Reported measurements

- HfN (cubic, Fm-3m, Z = 4): conventional cell volume (measured) 92.71 Å³
- GdAuSn (P63mc, Z = 2, powder X-ray diffraction): conventional cell volume (measured) 139.7 Å³
- SrWO4 (tetragonal, I41/a, Z = 4): conventional cell volume (measured) 349.1 Å³
- Ti5Si3 (P63/mcm, 16 atoms per cell, X-ray and neutron diffraction): conventional cell volume (measured) 248.3 Å³
- CsAl3P6O20 (Aea2, 120 atoms per cell, diffraction): conventional cell volume (measured) 1619 Å³
- Na2MgB4H20N4 (I41/a, 124 atoms per cell, 298 K, diffraction): conventional cell volume (measured) 1126 Å³
- CuCr2S4 (spinel, Fd-3m, Z = 8): conventional cell volume (measured) 947 Å³
- C15H24N2O4 (P1, Z = 1, 296 K, diffraction): conventional cell volume (measured) 384.8 Å³
- YFeO3 (orthorhombic perovskite, Pnma, Z = 4, powder, 300 K, Pnma setting, XRD Rietveld refinement): conventional cell volume (measured) 224.9 Å³
- Y4Ir7Ge6 (U4Re7Si6 type, Im-3m, 34 atoms per cell): conventional cell volume (measured) 576.8 Å³
- Ti2FeRh5B2 (P4/mbm, Z = 2, 298 K): conventional cell volume (measured) 248.6 Å³
- MnB3H7C4BrO4 (Pnma, 80 atoms per cell, diffraction): conventional cell volume (measured) 1073 Å³
- K3PS4 (Pnma, Z = 4, diffraction): conventional cell volume (measured) 861.7 Å³
- H2O (ice IX, P41212, 36 atoms per cell, 110 K): conventional cell volume (measured) 309.4 Å³
- LuMg (CsCl type, Pm-3m, Z = 1, 298 K): conventional cell volume (measured) 51.77 Å³
- TbMn6Sn6 (P6/mmm, 13 atoms per cell): conventional cell volume (measured) 238.9 Å³
- Mg3ReH7 (P63/mmc, 22 atoms per cell, X-ray powder diffraction): conventional cell volume (measured) 216.8 Å³
- CaTe (NaCl type, Fm-3m, Z = 4, 298 K): conventional cell volume (measured) 256 Å³
- C5H7 (P21/c, 48 atoms per cell, 220 K, diffraction): conventional cell volume (measured) 450.5 Å³
- CrO(OH) (α, rhombohedral, R-3m, hexagonal axes, Z = 3, neutron powder diffraction): conventional cell volume (measured) 102.8 Å³
- SrSn (Cmcm, 8 atoms per cell): conventional cell volume (measured) 273 Å³
- TmMgGa (P-62m, Z = 3): conventional cell volume (measured) 195.8 Å³
- Li8Zn2Ge3 (R3c, hexagonal axes, 78 atoms per cell, diffraction): conventional cell volume (measured) 1209 Å³
- Sr2ErRuO6 (P21/c, Z = 2, diffraction): conventional cell volume (measured) 270.9 Å³